Simulation summary

At the PBEsol+DMFT level, ordered LuW0.5Mo0.5 [P4mm] shows a Sommerfeld coefficient γ of 3.908 mJ/(mol K²). According to PBEsol+DMFT, a Ni1 Si2 Zr2(010) slab [C2/m] (5.8 Å film) has a Sommerfeld coefficient γ of 12.860 mJ/(mol K²). According to PBEsol+DMFT, Hf1 Mn2 Nb1 [Fm-3m] has a Sommerfeld coefficient γ of 12.412 mJ/(mol K²). According to PBEsol+DMFT, Ag1 Al6 Pt1 Ru1 [P4mm] has a Sommerfeld coefficient γ of 9.918 mJ/(mol K²). At the PBEsol+DMFT level, Hf1 S2 Se3 Te1 V2 [Cm] shows a Sommerfeld coefficient γ of 47.358 mJ/(mol K²). At the PBEsol+DMFT level, In1 Ni2 [Fd-3m] shows a Sommerfeld coefficient γ of 17.355 mJ/(mol K²). At the PBEsol+DMFT level, Fe3Sn2 [R-3m] (-1.5% biaxial strain in the (0001) plane) shows a Sommerfeld coefficient γ of 117.30 mJ/(mol K²). According to PBEsol+DMFT, Cr3 Fe2 Ni2 [Imm2] (at 15 GPa) has a Sommerfeld coefficient γ of 29.232 mJ/(mol K²). According to PBEsol+DMFT, MoSi2C3 [I-4m2] has a Sommerfeld coefficient γ of 10.158 mJ/(mol K²). According to PBEsol+DMFT, Al1 Ni1 Sn1 [F-43m] has a Sommerfeld coefficient γ of 2.382 mJ/(mol K²). According to PBEsol+DMFT, IrRh6In [P4/mmm] has a Sommerfeld coefficient γ of 18.096 mJ/(mol K²). At the PBEsol+DMFT level, Bi2 Pd1 Sn1 [Cmmm] (on the lattice of PdSnSb2) shows a Sommerfeld coefficient γ of 5.072 mJ/(mol K²). Measurements on unstrained NiSi (Pnma) find a Sommerfeld coefficient of 1.73 mJ/(mol K²). According to PBEsol+DMFT, nickel monosilicide (NiSi) [Pmmn] (+2.25% shear strain between [001] and [010]) has a Sommerfeld coefficient γ of 1.362 mJ/(mol K²). At the PBEsol+DMFT level, BaCo2GeP [I4mm] shows a Sommerfeld coefficient γ of 7.915 mJ/(mol K²). At the PBEsol+DMFT level, Ga1 Mn2 W1 [P4/mmm] shows a Sommerfeld coefficient γ of 13.592 mJ/(mol K²). At the PBEsol+DMFT level, Ni5 Pt1 [P2/m] shows a Sommerfeld coefficient γ of 87.36 mJ/(mol K²). At the PBEsol+DMFT level, CrWCN [P3m1] shows a Sommerfeld coefficient γ of 6.780 mJ/(mol K²). At the PBEsol+DMFT level, Mo2AlC MAX phase shows a Sommerfeld coefficient γ of 4.888 mJ/(mol K²). According to PBEsol+DMFT, Co1 Nb4 Rh3 [Fmm2] has a Sommerfeld coefficient γ of 24.984 mJ/(mol K²). According to PBEsol+DMFT, Ni2 Si3 V1 [P-4m2] has a Sommerfeld coefficient γ of 13.872 mJ/(mol K²). At the PBEsol+DMFT level, chromium monoboride (CrB) [Cmcm] shows a Sommerfeld coefficient γ of 4.084 mJ/(mol K²). At the PBEsol+DMFT level, Ba1 Ni1 S3 [P6_3/mmc] shows a Sommerfeld coefficient γ of 2.855 mJ/(mol K²). At the PBEsol+DMFT level, PtPd2 [P-3m1] shows a Sommerfeld coefficient γ of 11.892 mJ/(mol K²). According to PBEsol+DMFT, Co1 Ge1 La1 N1 [P4/nmm] has a Sommerfeld coefficient γ of 4.892 mJ/(mol K²). At the PBEsol+DMFT level, Ag1 Co1 Sn4 [P4/mmm] shows a Sommerfeld coefficient γ of 8.802 mJ/(mol K²). At the PBEsol+DMFT level, CrN [P-6m2] shows a Sommerfeld coefficient γ of 5.474 mJ/(mol K²). According to PBEsol+DMFT, Li1 Rh2 Sn1 [Fm-3m] has a Sommerfeld coefficient γ of 3.296 mJ/(mol K²). According to PBEsol+DMFT, Co2 Hf1 Si2 [I4/mmm] (-0.75% biaxial strain in the (100) plane) has a Sommerfeld coefficient γ of 7.865 mJ/(mol K²). At the PBEsol+DMFT level, Cr1 Hf6 Sn2 [P-62m] shows a Sommerfeld coefficient γ of 21.861 mJ/(mol K²). At the PBEsol+DMFT level, Co2 Fe1 Ti2 [Immm] shows a Sommerfeld coefficient γ of 36.400 mJ/(mol K²). According to PBEsol+DMFT, a Ni3 Rh1(0001) slab [P6_3/mmc] (6.1 Å film) has a Sommerfeld coefficient γ of 57.80 mJ/(mol K²). According to PBEsol+DMFT, La5PdSn2 [I4/mmm] has a Sommerfeld coefficient γ of 21.144 mJ/(mol K²).